DFT results

| Compound | Space group | Case | Method | Remark | Result | experimental value |
|---|---|---|---|---|---|---|
| orthorhombic Ca₂Zn₃Ga₅ | Ibam | - | r²SCAN | - | unscreened plasma energy of free electrons 5.06 eV; least unscreened plasma energy over polarisations 4.54 eV; lowest plasmon 13.16 eV; plasmonic quality −ε1/ε2 at 633 nm 0.05; sunlight absorbed by an opaque piece 39 %; daylight through a 10 nm film 18 % | - |
| wurtzite-stannite Cu₂CdSiS₄ | - | interstitial Br atom (Brᵢ) | r²SCAN, against HSE06's band edges | - | defect's donor level, below the conduction-band bottom 1.43 eV; defect's acceptor level, above the valence-band top 1.47 eV; defect's deepest level, from the nearer band edge 0.90 eV | - |
| monoclinic Li₂ThGeSe₄ | P2/m | - | r²SCAN | - | mean Bader charge (Li) 0.91 e; mean Bader charge (Th) 2.21 e; mean Bader charge (Ge) 0.77 e; mean Bader charge (Se) -1.20 e | - |
| YVFe2 | P4/mmm | - | r²SCAN | - | density 6.37 g/cm³ | - |
| Sc(H2PO4)3 | R3c | - | r²SCAN shifted to the HSE06 gap | - | refractive index at long wavelengths 1.51; electronic permittivity 2.29; refractive index at 589 nm 1.53; birefringence at long wavelengths 0.031; birefringence at 589 nm 0.031; Abbe number 69 | - |
| orthorhombic Ba₃LaMn₂O₈ | Amm2 | - | HSE06 | - | theoretical gap of one spin 4.13 eV | - |
| monoclinic C₁₆H₁₄N₄O | P2₁ | - | r²SCAN+rVV10 | - | volume 9.5 Å³/atom | - |
| monoclinic TiO | - | temperature: 300 K | r²SCAN+U | - | frequency below which heat is carried in 100 nm grains (50%) 138 cm-1; frequency below which heat is carried in 100 nm grains (90%) 266 cm-1 | - |
| amorphous Sb54Si14Se32 | - | - | r²SCAN with HSE06's shift | a learned potential made the glass | refractive index at 1550 nm 4.397 | - |
| Pd₂Si(101̄0) (P6̄2m)/YNiSb(110) (F4̄3m) stack | - | - | r²SCAN+rVV10 | - | shortest distance across 2.29 Å; interface dipole 1.08 eV | - |
| monoclinic C₃H₇N₉O | P2₁/c | - | r²SCAN+rVV10 | - | volume 9.0 Å³/atom | volume 9.92 Å³/atom (298 K, diffraction) |
| tetragonal SrTiN₂ | P4/nmm | - | r²SCAN + spin-orbit coupling | The undoped crystal's own electrons and holes change the coefficient by 10 μV/K or more up to 10¹⁸ per cm³ at 900 K, and the second set's often at heavier doping and lower temperature too. Those values hang on the gap, and on giving electrons and holes the same relaxation time. r2SCAN usually makes a gap too narrow. HSE06 gives these bands a gap of 1.94 eV | undoped conductivity over relaxation time (600 K) 0.00016 ×10¹⁸ per Ω m s; undoped conductivity over relaxation time (900 K) 0.012 ×10¹⁸ per Ω m s | - |
| BaPdTe | I41md | N on Te's site | HSE06 | - | transition level above valence band (0/-1) 0.61 eV; transition level below conduction band (0/-1) 0.47 eV | - |
| rhombohedral Fe₃Ga₂(0001) surface | R3̄m | terminated by half a plane of Fe over Ga | r²SCAN | - | work function 4.12 eV | - |
| tetragonal MgZnGeO₄ | P4₁22 | - | r²SCAN | signs depend on the cell's orientation | ions' part of the Pockels coefficient (r41) 0.00 pm/V | - |
| V4Ru3Ir | Pmmm | - | r²SCAN | - | states at the Fermi level 1.08 per eV per atom | - |